First-principles data

According to r²SCAN, Al2 Mg1 Rh3 [P4/mmm] has a V/N of 13.7 Å^3/atom. At the r2SCAN+U+rVV10 level, Cs2CaCrI6 [C2/m] shows a V/N of 42.2 Å^3/atom. At the MACE-MPA-0 (machine-learned potential) level, As1 Ir1 O8 Tl2 [Cmmm] shows a V/N of 13.1 Å^3/atom. According to PET-OMat-S (machine-learned potential), Fe4 Ga1 N2 Zn1 [P-6m2] (remark: doubtful: it relaxed to a cell whose proportions differ from the given one's by over 8%) has a V/N of 10.8 Å^3/atom. At the r²SCAN level, Al1 Fe1 Mn1 Ta1 [F-43m] shows a V/N of 14.3 Å^3/atom. According to r²SCAN, Fe1 Ge3 La1 [Cmmm] has a V/N of 20.2 Å^3/atom. When Fe1 Ge3 La1 (I4mm) is measured, the volume is 19.01 Å³/atom (295 K, diffraction). At the r2SCAN-L level, C1 Hf3 N3 Nb1 [Pmm2] shows a V/N of 11.6 Å^3/atom. At the r²SCAN level, Ca3 In1 N1 [Pm-3m] shows a V/N of 23.9 Å^3/atom. At the r2SCANh level, SC16 GaAs [Pa-3] (ε_biax = +1.6% in the (001) plane) shows a V/N of 21.4 Å^3/atom. When unstrained GaAs (F-43m) is measured, the volume is 22.59 Å³/atom (diffraction). According to r2SCAN+U, Y2MgCoO6 [P21/c] has a V/N of 10.7 Å^3/atom. At the PET-MAD-S 1.6 (machine-learned potential) level, Ag1 Al1 S4 Zn2 [I-42m] shows a V/N of 20.4 Å^3/atom. According to r²SCAN, Zr4RuPd [P4/mmm] has a V/N of 19.5 Å^3/atom. At the r2SCANh level, CeBi6O12 [P1] shows a V/N of 15.6 Å^3/atom. At the HSE06 level, In1 Pd9 Sb2 [P-3m1] shows a V/N of 16.0 Å^3/atom. At the PBEsol level, Ag1 O3 V1 [R-3] shows a V/N of 11.6 Å^3/atom. In experiments on Ag1 O3 V1 (C2/c), the volume is 14.08 Å³/atom (diffraction). At the PET-MAD-S 1.6 (machine-learned potential) level, C4 Hf2 Lu3 Sc1 [C2] shows a V/N of 16.3 Å^3/atom. According to PBEsol, Pt2NiAl3 [P4/mmm] has a V/N of 13.5 Å^3/atom. According to r2SCAN+U, Ba1 Co1 O5 Ta1 [C2/c] has a V/N of 14.4 Å^3/atom. At the r²SCAN level, ZrTi3Nb3 [P21/m] shows a V/N of 18.4 Å^3/atom. At the PBEsol level, Li3 P1 S4 [I-42m] shows a V/N of 19.1 Å^3/atom. According to r2SCAN+rVV10, Cl2 Sn1 [P63mc] has a V/N of 29.2 Å^3/atom. Measurements on Cl2 Sn1 (Pnma) find a volume of 26.49 Å³/atom (diffraction). According to GAM, Ag12 Al5 Sn1 [P-62m] has a V/N of 17.8 Å^3/atom. According to r²SCAN, Ir1 Mn1 P8 [P-1] has a V/N of 15.0 Å^3/atom. According to PET-MAD-S 1.6 (machine-learned potential), Ag3 Al2 In1 Se6 [I-4] (under an applied pressure of 6 GPa) has a V/N of 23.4 Å^3/atom. According to rev-vdW-DF2, S8 V1 W3 [P-6m2] has a V/N of 17.7 Å^3/atom. At the r²SCAN level, Ag2 As1 S4 Tl1 [I222] shows a V/N of 23.9 Å^3/atom. According to r2SCAN+rVV10, Au1 K1 Na2 S2 [Pnnm] has a V/N of 23.5 Å^3/atom. According to r2SCAN+U, FeTaMoO6 [P42nm] has a V/N of 11.4 Å^3/atom. At the LDA level, Ge2 S1 Sn2 Te3 [Pm] shows a V/N of 26.9 Å^3/atom. According to r²SCAN, Cu1 Gd2 O12 Se4 [P21/c] has a V/N of 14.7 Å^3/atom. As measured, Cu1 Gd2 O12 Se4 (P21/c) has a volume of 14.70 Å³/atom (diffraction). According to r²SCAN, Ga2 Sc3 Y1 [Pmc21] has a V/N of 22.7 Å^3/atom. At the AM05 level, AuIn2 [Fm-3m] (-0.8% uniaxial strain along [111]) shows a V/N of 23.7 Å^3/atom. As measured, unstrained AuIn2 (Fm-3m) has a volume of 22.91 Å³/atom (diffraction).